Simulation summary

compound, space group, case, method, remark, result, observed
NaFe2Sb2, I4/mmm, -0.8% uniaxial strain along [100], DFT (PBEsol), -, atomic volume 20.5 A^3/atom, -
Ba24W7SeO48, Fm-3m, -, hybrid DFT (HSE06), -, theoretical density 6.61 g/cm^3; decomposition energy ΔE_d (compound minus competing phases) 94 meV per atom, -
indium oxyfluoride(011) slab, Fddd, -, DFT (r2SCAN), -, surface ionization potential (IP) 7.31 eV, -
NaPbInF6, P4_2nm, -, r2SCAN shifted to the HSE06 gap, -, ordinary index n_o at 589 nm (E ⊥ c) 1.56; refractive index at 589 nm for light polarized along c 1.59, -
La4O, Pm-3m, -, vdW-DF3-opt2, -, B_0 52 GPa, -
hexagonal AlN (11-20) contacted by cubic CoSi2 (110), -, -, r2SCAN+rVV10 with HSE06 band edges, this method failed a lab check: a barrier's change between two metals on one substrate, electron injection barrier 2.52 eV; hole injection barrier 3.13 eV, -
Zr3Ir7Si4, C2/m, -, DFT (r2SCAN), -, real part of the dielectric function at 633 nm 9.4; imaginary permittivity ε″ at 633 nm 21, -
monoclinic Cu6Sn5, -, -, rVV10, -, isotropic shear modulus 31.9 GPa; isotropic Young's modulus 83.9 GPa; aggregate Poisson's ratio 0.315; elastic stiffness c11 127 GPa; elastic stiffness c12 54.0 GPa; elastic stiffness c13 51.2 GPa, "shear modulus = 32.68 GPa (293 K, from Young's modulus and Poisson's ratio measured in compression), Young's modulus = 85.56 GPa (293 K, static compression test), Poisson's ratio = 0.31 (ultrasonic pulse-echo)"